Calculated properties

Ni4Hf3Ge4 (Immm) was studied in r2SCAN, where its L* (CIELAB colour) equals 75, its color coordinate a* equals -1, its CIELAB b* equals 2 and its CIE 1976 a,b chroma equals 2.

NiLa2Sb2 (P63/mmc) was studied in r2SCAN+rVV10, where its imaginary part of the interband dielectric function at 0.5 eV equals 2.8, its imaginary part of the interband dielectric function at 0.75 eV equals 12, its imaginary part of the interband dielectric function at 1 eV equals 25, its imaginary part of the interband dielectric function at 1.25 eV equals 17, its imaginary part of the interband dielectric function at 1.5 eV equals 11 and its imaginary part of the interband dielectric function at 2 eV equals 15.

Within DD-RSH-CAM, a vacancy on the F sublattice in SrKF3 (Pmmn) (site 2b at 0.25 0.75 0.09) (remark: By its imaginary polar vibration the perfect crystal would distort at 0 K, and these numbers are for the undistorted form) is found to have an ε(0/1+) − Ev of 9.99 eV, a donor ionization energy (0/1+) of 2.48 eV, an acceptor ionization energy (1-/0) of 11.10 eV and an Ec − ε(1-/0) of 1.38 eV.

Within r2SCAN, C15 Ir2Eu is found to have a compression modulus of 183 GPa.

WMo2Nb (Ama2) was studied in vdW-DF3-opt1 (remark: doubtful: it includes the strain energy of another functional's geometry), where its mixing enthalpy with respect to Pm-3n Nb3W and Pm-3n Mo3W equals -26.00 meV atom⁻¹.

Within r2SCAN+rVV10, CsTbCdSe3 (Cmcm) is found to have a volume per atom of 31 Å³ per atom. Experimentally, it has a volume of 31.23 Å³/atom (153 K, diffraction).

Within HSE06, substitutional Zr on the La site complexed with substitutional N on the O site in hexagonal La2O3 is found to have an association energy (EF at midgap, positive if bound) of 0.53 eV and an association energy (EF at the CBM, positive if bound) of 0.27 eV.

CuOF (Pna21) was studied in PBEsol+SOC, where its largest on-site spin moment equals 0.110 μB and its highest atom-resolved orbital moment mL in absolute value equals 0.008 μB.